Simulation summary

| formula | space group | system | method | remark | result | expt. |
|---|---|---|---|---|---|---|
| P-3m1 CaZn2As2(10-11) on Pnnm FeAs2(001) | - | - | r²SCAN+rVV10 | - | work of separation 1.12 J/m²; shortest distance across 2.42 Å; interface dipole -1.01 eV | - |
| (101) scheelite-type hafnium germanate surface | - | t_film = 8.8 Å | DFT (PBEsol) | - | surface electron affinity 2.93 eV | - |
| Sc2RuIr | Cmmm | - | r²SCAN+rVV10 | - | volume 16.2 Å³ per atom | - |
| Al3Sc (111) on Sn-terminated Ti2SnC (0001) | - | - | r²SCAN+rVV10 | - | work of separation 1.82 J/m²; work of adhesion (at most twice the metal's surface energy) 1.82 J/m²; contact angle 78 degrees; spacing 2.63 Å | - |
| cubic NpCeBa2O6 | No. 225 | - | r²SCAN+U | - | electrons per atom (filled shells, Ba 5p) 5.9; band centre from the valence band top (filled shells, Ba 5p) -13.44 eV; electrons per atom (filled shells, Ce 5d) 1.5; band centre from the valence band top (filled shells, Ce 5d) -4.22 eV; electrons per atom (filled shells, Ce 4f) 0.9; band centre from the valence band top (filled shells, Ce 4f) -2.78 eV | - |
| HfRuP | Pnma | - | DFT (r2SCAN) | - | states at the Fermi level per eV per atom of its element (Hf 5d) 0.66; states at the Fermi level per eV per atom of its element (Ru 4d) 0.83; states at the Fermi level per eV per atom of its element (P 3p) 0.16 | - |
| cubic BiBa3O | No. 221 | - | r²SCAN+rVV10 | - | energy of formation -1.75 eV per atom | - |
| monoclinic Ga2Ag2Te3S | No. 5 | point defect Si_S | r²SCAN+rVV10, against HSE06's band edges | - | defect's acceptor level, above the valence-band top 0.66 eV; defect's deepest level, from the nearer band edge 0.66 eV | - |
| monoclinic InFe4Y4 | No. 12 | - | DFT (r2SCAN) | - | plasma frequency 1.61 eV; rms Fermi velocity 1.71 ×10⁵ m/s; resistivity times mean free path 34.9 ×10⁻¹⁶ Ω m²; lowest plasma frequency 1.49 eV; highest plasma frequency 1.73 eV; resistivity times mean free path along best axis 31.0 ×10⁻¹⁶ Ω m² | - |
| tetragonal potassium uranate | No. 139 | point defect Sm_U | DD-RSH-CAM | 4f levels left out | transition level above valence band (0/-1) 2.80 eV; transition level below conduction band (0/-1) 3.41 eV; transition level above valence band (-1/-2) 3.35 eV; transition level below conduction band (-1/-2) 2.86 eV; transition level above valence band (-2/-3) 4.46 eV; transition level below conduction band (-2/-3) 1.76 eV | - |
| amorphous Ta51Si29La15Hf5 oxide | - | - | r²SCAN with HSE06's shift | a learned potential made the glass | computed Tauc gap 4.979 eV; refractive index at 633 nm 1.901 | - |
| tetragonal Ga3BaGe | No. 107 | - | DFT (r2SCAN) | - | field gradient Vzz (Ba) 2.90 ×10²¹ V/m²; field gradient's asymmetry (Ba) 0.00; quadrupole coupling size (Ba) 16.5 MHz; highest NQR line (Ba) 8.27 MHz; field gradient Vzz (Ge) -0.11 ×10²¹ V/m²; field gradient's asymmetry (Ge) 0.00 | - |
| TaPd6Ag | P4/mmm | - | DFT (r2SCAN) | - | plasma frequency 4.57 eV; rms Fermi velocity 4.62 ×10⁵ m/s; resistivity times mean free path 12.7 ×10⁻¹⁶ Ω m²; lowest plasma frequency 3.53 eV; highest plasma frequency 5.01 eV; resistivity times mean free path along best axis 11.3 ×10⁻¹⁶ Ω m² | - |
| Ge (100)–ScIn3 interface | - | - | r²SCAN with HSE06 band edges | this method failed its lab check | electron barrier 0.18 eV; hole barrier 0.48 eV | - |
| ZrSe2 | P63mc | on the lattice of TiSe2 | r²SCAN+rVV10 | - | computed band gap 0.00 eV | unstrained ZrSe2 (P-3m1): band gap 1.18 eV |
| rhombohedral V3ScRb2F12 | No. 166 | - | r²SCAN+U | - | magnetisation 0.32 T; spin polarisation at Fermi level 100 % | - |